Simulation summary

Formula; Symmetry; Functional; Result
Sr2Si5N8; Pnma, #62; an estimate of Ce³⁺'s light (PBEsol ΔSCF and a learned potential's force constants, scaled to measurement); est. Ce(III) 5d-to-4f transition energy in emission 2.60 eV
Sr2MgPd3Zn4; P-4m2, #115; DFT-r2SCAN; "stiffness coefficient c11 87.6 GPa; stiffness coefficient c12 44.2 GPa; stiffness coefficient c13 64.9 GPa; stiffness coefficient c33 89.7 GPa; stiffness coefficient c44 27.5 GPa; stiffness coefficient c66 19.7 GPa"